First-principles data

LaPS in Pnma, no. 62
functional: DFT-r2SCAN
remark: may be too low, without LO-TO splitting
highest phonon frequency: 373 cm-1

Cu2HgSe3SnTe in Cm, no. 8
functional: r2SCAN+rVV10
remark: may be too low, without LO-TO splitting
highest phonon frequency: 230 cm-1

BaMgO8Si2Sr2 in P-3m1, no. 164
functional: DFT-r2SCAN
highest phonon frequency: 1078 cm-1
highest longitudinal phonon frequency at gamma: 1078 cm-1
mean phonon frequency: 390 cm-1
Debye temperature of the mean phonon frequency: 749 K
widest phonon gap: 300 cm-1
zero point energy: 72.6 meV/atom

AgAuF3 in Pmmn
functional: DFT-r2SCAN
remark: has imaginary modes; may be too low, without LO-TO splitting
highest phonon frequency: 560 cm-1

O7Ta2Th in C2/m, no. 12
functional: DFT-r2SCAN
highest phonon frequency: 896 cm-1
highest longitudinal phonon frequency at gamma: 828 cm-1
mean phonon frequency: 363 cm-1
Debye temperature of the mean phonon frequency: 697 K
widest phonon gap: 0 cm-1
zero point energy: 67.6 meV/atom

RbBS3 in P21/c
functional: DFT-r2SCAN
highest phonon frequency: 756 cm-1
mean phonon frequency: 294 cm-1
Debye temperature of the mean phonon frequency: 564 K
widest phonon gap: 89 cm-1
zero point energy: 54.7 meV/atom
isochoric specific heat at 298 K: 0.524 J/(g K)

B2O6SrZr in R-3, no. 148
functional: DFT-r2SCAN
highest phonon frequency: 1395 cm-1
highest longitudinal phonon frequency at gamma: 1395 cm-1
mean phonon frequency: 504 cm-1
Debye temperature of the mean phonon frequency: 967 K
widest phonon gap: 228 cm-1
zero point energy: 93.8 meV/atom

BaO2 in Pnma
functional: DFT-r2SCAN
highest phonon frequency: 932 cm-1
mean phonon frequency: 256 cm-1
Debye temperature of the mean phonon frequency: 492 K
widest phonon gap: 555 cm-1
zero point energy: 47.7 meV/atom
isochoric specific heat at 298 K: 0.379 J/(g K)

CrRbSe2 in R3m, no. 160
functional: DFT-r2SCAN
highest phonon frequency: 273 cm-1
highest longitudinal phonon frequency at gamma: 270 cm-1
mean phonon frequency: 145 cm-1
Debye temperature of the mean phonon frequency: 279 K
widest phonon gap: 20 cm-1
zero point energy: 27.0 meV/atom

Cu2ZnSnTe2Se2 in Fmm2
functional: r2SCAN+rVV10
remark: may be too low, without LO-TO splitting
highest phonon frequency: 223 cm-1

C4H5FO2 in P21/c, no. 14
functional: r2SCAN+rVV10
highest phonon frequency: 3400 cm-1
mean phonon frequency: 1084 cm-1
Debye temperature of the mean phonon frequency: 2079 K
widest phonon gap: 1276 cm-1
zero point energy: 201.6 meV/atom
isochoric specific heat at 298 K: 1.19 J/(g K)

F6MgNiPd in P42nm, no. 102
functional: r2SCAN+U
highest phonon frequency: 545 cm-1
highest longitudinal phonon frequency at gamma: 545 cm-1
mean phonon frequency: 283 cm-1
Debye temperature of the mean phonon frequency: 543 K
widest phonon gap: 0 cm-1
zero point energy: 52.6 meV/atom

Cu2HgS4Si in I-42m, no. 121
functional: DFT-r2SCAN
highest phonon frequency: 526 cm-1
highest longitudinal phonon frequency at gamma: 521 cm-1
mean phonon frequency: 218 cm-1
Debye temperature of the mean phonon frequency: 419 K
widest phonon gap: 89 cm-1
zero point energy: 40.6 meV/atom

AlInMgO4 in P4122, no. 91
functional: DFT-r2SCAN
highest phonon frequency: 762 cm-1
highest longitudinal phonon frequency at gamma: 762 cm-1
mean phonon frequency: 408 cm-1
Debye temperature of the mean phonon frequency: 783 K
widest phonon gap: 0 cm-1
zero point energy: 75.9 meV/atom

C3Lu2N6 in R-3c, no. 167
functional: DFT-r2SCAN
highest phonon frequency: 2273 cm-1
mean phonon frequency: 581 cm-1
Debye temperature of the mean phonon frequency: 1114 K
widest phonon gap: 695 cm-1
zero point energy: 108.0 meV/atom
isochoric specific heat at 298 K: 0.382 J/(g K)

CdCsHoTe3 in Cmcm, no. 63
functional: r2SCAN+rVV10
highest phonon frequency: 175 cm-1
highest longitudinal phonon frequency at gamma: 175 cm-1
mean phonon frequency: 89 cm-1
Debye temperature of the mean phonon frequency: 171 K
widest phonon gap: 0 cm-1
zero point energy: 16.6 meV/atom

GaAlO3 in Pna21
functional: DFT-r2SCAN
highest phonon frequency: 852 cm-1
highest longitudinal phonon frequency at gamma: 852 cm-1
mean phonon frequency: 438 cm-1
Debye temperature of the mean phonon frequency: 841 K
widest phonon gap: 0 cm-1
zero point energy: 81.5 meV/atom

A15 AuV3
functional: DFT-r2SCAN
highest phonon frequency: 284 cm-1
mean phonon frequency: 179 cm-1
Debye temperature of the mean phonon frequency: 344 K
widest phonon gap: 18 cm-1
zero point energy: 33.4 meV/atom
isochoric specific heat at 298 K: 0.266 J/(g K)

NiO6ScSr3 in C2/c, no. 15
functional: r2SCAN+U
highest phonon frequency: 602 cm-1
highest longitudinal phonon frequency at gamma: 598 cm-1
mean phonon frequency: 302 cm-1
Debye temperature of the mean phonon frequency: 580 K
widest phonon gap: 0 cm-1
zero point energy: 56.2 meV/atom

CsTiI3 in C2/c
functional: r2SCAN+U+rVV10
highest phonon frequency: 213 cm-1
highest longitudinal phonon frequency at gamma: 212 cm-1
mean phonon frequency: 86 cm-1
Debye temperature of the mean phonon frequency: 165 K
widest phonon gap: 49 cm-1
zero point energy: 16.0 meV/atom

F12MgSb2 in C2, no. 5
functional: r2SCAN+rVV10
highest phonon frequency: 733 cm-1
highest longitudinal phonon frequency at gamma: 733 cm-1
mean phonon frequency: 322 cm-1
Debye temperature of the mean phonon frequency: 617 K
widest phonon gap: 81 cm-1
zero point energy: 59.8 meV/atom

chalcopyrite CuInTe2
functional: r2SCAN+rVV10
highest phonon frequency: 182 cm-1
highest longitudinal phonon frequency at gamma: 181 cm-1
mean phonon frequency: 118 cm-1
Debye temperature of the mean phonon frequency: 226 K
widest phonon gap: 0 cm-1
zero point energy: 21.9 meV/atom
measured: Debye temperature = 195.1 K (T to 0 K limit)

D022 Al3Ti
functional: DFT-r2SCAN
highest phonon frequency: 392 cm-1
mean phonon frequency: 265 cm-1
Debye temperature of the mean phonon frequency: 508 K
widest phonon gap: 0 cm-1
zero point energy: 49.2 meV/atom
isochoric specific heat at 298 K: 0.673 J/(g K)
measured: Debye temperature = 681 K (single crystal, 295 K, from elastic constants, ultrasonic velocities)

BaCuErSe3 in Cmcm, no. 63
functional: r2SCAN+rVV10
highest phonon frequency: 215 cm-1
highest longitudinal phonon frequency at gamma: 215 cm-1
mean phonon frequency: 123 cm-1
Debye temperature of the mean phonon frequency: 235 K
widest phonon gap: 0 cm-1
zero point energy: 22.8 meV/atom